Simulation summary

nickel aluminum silicide Ni₃Al₆Si (space group R3̄m, rhombohedral), spin polarisation off / r²SCAN / ρ_calc 4.33 g/cm3 / cohesive energy 4.47 eV atom⁻¹ / DOS at E_F 0.21 per eV per atom
scandium niobium sulfide ScNbS₄ (space group P2, monoclinic) / r²SCAN / E_f -1.5 eV atom⁻¹
Br₂F₄KSb (space group P4₂/m, tetragonal) / r²SCAN / E_f -2.1 eV atom⁻¹
GeSi (space group P3̄m1, trigonal), ε_biax = +1% in the (0001) plane / WC / theoretical energy band gap 0.0 eV [experiment: Si0.5Ge0.5 (alloy, amorphous): optical gap 1.45 eV (film, hydrogenated a-Si,Ge:H, about 50 at.% Ge, glow discharge, Tauc plot)]
AsBa₃La₉Se₁₅ (space group R3, rhombohedral) / r2SCAN+rVV10 / theoretical energy band gap 1.7 eV
La-Cu compound LaCu₂ (space group P6/mmm, hexagonal) / PBEsol / intrinsic resistivity at 300 K 18 uOhm cm
nickel bromide NiBr₄ (space group P3̄m1, trigonal) / HSE06 / theoretical energy band gap 1.4 eV
SSe₂Ti (space group P2₁/m, monoclinic) / r2SCAN+rVV10 / ρ_calc 4.80 g/cm3 / energy relative to competing phases 36 meV per atom / cohesive energy 4.37 eV atom⁻¹
Mg/Sn co-doped 4H-SiC (N_Mg = 10^19.5 cm⁻³, N_Sn = 10^19.5 cm⁻³, T_growth = 2175 °C, anion share = 1) / VASP (PBEsol) / acceptor transition level relative to the VBM 0.303 eV / dopant supersaturation 1.26 eV
Ba3NbSb2NTe (space group Pnma) / r²SCAN / total magnetic moment per atom 0.0 μ_B/atom
Lu-Ni-Ga compound LuNi₂Ga₂ (space group I4/mmm, tetragonal) / PET-OMat-S (machine-learned potential) / E_f -0.5 eV atom⁻¹
zinc-blende AlP (space group F-43m) / SCAN / theoretical energy band gap 1.9 eV [experiment: band gap 2.43 eV]
La-Sc-Al compound LaSc₂Al₆ (space group I4₁/amd, tetragonal) / PBE / ρ_calc 3.64 g/cm3 / energy relative to competing phases 44 meV per atom / cohesive energy 4.12 eV atom⁻¹ / DOS at E_F 0.80 per eV per atom
BeSeTeZn (space group R3m, rhombohedral) / PBEsol / G_H 34.45 GPa / E_VRH 87.50 GPa / single-crystal elastic constant C11 114.9 GPa / single-crystal elastic constant C12 39.44 GPa / single-crystal elastic constant C13 33.64 GPa
W-Ir compound WIr₂ (space group Cm, monoclinic) / LDA / E_f -0.3 eV atom⁻¹
manganese oxide Mn₅O₈ (space group R3̄m, rhombohedral), double counting: following, kelvin: 600 / PBEsol+DMFT at 600 K / magnetic-ion character at the poorer band edge in DMFT, set to 0 if gapless or if a wide band determines the gap 63 %
calcium gallium nitride Ca₃GaN₃ (space group P6₃/m, hexagonal) / r²SCAN / total magnetic moment per atom 0.0 μ_B/atom
O₄PTa (space group Cmmm, orthorhombic) / MACE-MPA-0 (machine-learned potential) / E_f -2.0 eV atom⁻¹
Co-Ni compound Co₃Ni₂ (space group C2/m, monoclinic) / r2SCAN+rVV10 (remark: doubtful: it includes the strain energy of another functional's geometry) / E_f 0.0 eV atom⁻¹
rock-salt CaO (space group Fm-3m), temperature: 300, bands: hse06, carriers: holes, doping: 19 / AMSET (r2SCAN's bands fitted to HSE06's, with spin-orbit coupling) / p-type Seebeck coefficient S (10¹⁹ cm⁻³, 300 K, AMSET) 377 uV/K
Br₇Nb₃S (space group P3m1, trigonal) / HSE06+D3 / mean atomic volume 24 Å³ per atom
manganese iron chromium fluoride Mn₄FeCr₃F₂₀ (space group P1̄, triclinic) / HSE06 / ρ_calc 3.67 g/cm3
SrZn2Sb2 (space group P-3m1) / PBE / mean atomic volume 28 Å³ per atom [experiment: volume 27.06 Å³/atom (diffraction)]
AsTeTi (space group Immm, orthorhombic) / r²SCAN / lowest plasma frequency ω_p along any direction 1.25 eV / intraband plasma frequency maximised over crystal directions 1.98 eV / r.m.s. velocity on the Fermi surface 4.33 10⁵ m/s / ρλ 86.3 10⁻¹⁶ Ω m² / (ρλ)_min (best transport axis) 60.3 10⁻¹⁶ Ω m² / resistivity scaling figure of merit ρ_0 × λ (worst axis) 136.7 10⁻¹⁶ Ω m²
cuprite (Cu₂O) / r²SCAN / mean atomic volume 13 Å³ per atom [experiment: volume 12.96 Å³/atom (diffraction)]
Sr-Rh-Al compound SrRhAl₂ (space group Cmcm, orthorhombic) / PBE / ρ_calc 4.58 g/cm3 / cohesive energy 4.17 eV atom⁻¹ / DOS at E_F 0.55 per eV per atom
α-Sn, under uniaxial strain of -2% in the [111] direction / r²SCAN / lowest optical-branch frequency at the BZ center (negative for an imaginary mode) 191.1 cm⁻¹
Mg-Au-In compound MgAuIn (space group P4₂/mmc, tetragonal) / r²SCAN / ρ_calc 8.30 g/cm3 / energy relative to competing phases 7 meV per atom / cohesive energy 2.97 eV atom⁻¹ / DOS at E_F 0.39 per eV per atom
AlB₂GaN₄ (space group Cm, monoclinic), ε_biax = -2% in the (100) plane / r2SCAN+D3(BJ) / harmonic average of the effective mass of holes over crystal directions 0.736 m₀ / E_strain 13.45 meV per atom / mean biaxial stress (tension positive) -13.29 GPa
rubidium palladium antimonide RbPd₂Sb₂ (space group I4/mmm, tetragonal), spin polarisation off / r²SCAN / mean atomic volume 28 Å³ per atom
Li-Cu-Al-Sn compound Li₄Cu₂AlSn (space group P4̄m2, tetragonal) / r²SCAN / ρ_calc 4.32 g/cm3 / energy relative to competing phases 86 meV per atom / cohesive energy 2.87 eV atom⁻¹ / DOS at E_F 0.28 per eV per atom
BCLiNi (space group P4/nmm, tetragonal) / PBEsol / DOS within ~0.2 eV of E_F 0.647 states/eV per atom